Simulation summary

black phosphorus (P), uniaxial [100] strain of -0.75% by r2SCAN+D3(BJ) (remark: without LO-TO splitting) => highest phonon wavenumber at q = 0 (without LO–TO splitting) 486 cm⁻¹; vs expt.: unstrained P (orthorhombic A17 black phosphorus, Cmce): highest zone-centre phonon = 467 cm⁻¹ (Raman)
CdBeSe2 (I-42d), mobile holes (h⁺) by r2SCAN + SOC => maximum S²σ/τ at 300 K for abs(S) ≥ 100 μV/K 7.9 ×10¹⁰ W/(m K² s)
Ho7Co6Sn23 (P-3m1) by r2SCAN => mean Bader charge on holmium atoms 1.47 e, mean Bader charge on cobalt atoms -0.62 e, mean Bader charge on tin atoms -0.29 e
parawollastonite (CaSiO3) (P21/c), interstitial Si by r2SCAN with HSE06 band edges => charge-state transition level (1-/2-) referenced to the VBM 5.71 eV, charge-state transition level (1-/2-) under the CBM 0.99 eV
K3At2Cl (P-3m1) by r2SCAN+rVV10 => electron density-of-states effective mass 0.31 m_e, Nc at 300 K 4.4e+18 cm⁻³, splitting between the lowest and second-lowest conduction bands 1.37 eV, hole effective mass 2.0 m_e, mdh* 3.8 m_e, valence band effective density of states Nv at 300 K 1.9e+20 cm⁻³
Mg4CdSe2Te3 (R3m) by HSE06 => theoretical minimum direct energy gap 2.189 eV, hole effective mass (harmonic mean over directions) 0.495 m_e
(001)-oriented RuOF2 surface (Immm), terminated by F over RuO, from the bulk band edges by HSE06 => CBM depth below vacuum 5.7 eV
GeSiON2 (P21) by r2SCAN => elastic stiffness C44 102 GPa, elastic stiffness C55 74.0 GPa, elastic stiffness C66 70.7 GPa, elastic stiffness C15 -17.2 GPa, elastic stiffness C25 -5.5 GPa, elastic stiffness C35 0.5 GPa
P6/mmm TaB2(10-12) on P-3m1 SrMg2N2(10-11), fit 3 by r2SCAN+rVV10 (remark: this method failed a lab check: work of separation) => interfacial work of separation 1.95 J/m^2
Ca3Zr2O7 (Cmcm) by r2SCAN (remark: has imaginary modes) => maximum imaginary frequency in the phonon spectrum (given as negative) -143 cm⁻¹, ω_max 787 cm⁻¹
LuFClI (R3m), constrained to the LaFClI lattice by HSE06+D3(BJ) (remark: without LO-TO splitting) => highest phonon wavenumber at q = 0 (without LO–TO splitting) 264 cm⁻¹
CuNiF4 (P21/c), 300 K by r2SCAN+U => grain-interior phonon thermal conductivity parallel to a at 100 nm grain size 6.2 W/mK, b-axis lattice thermal conductivity of a single 100 nm grain 4.5 W/mK, lattice contribution to the thermal conductivity along c within one grain of size 100 nm 4.2 W/mK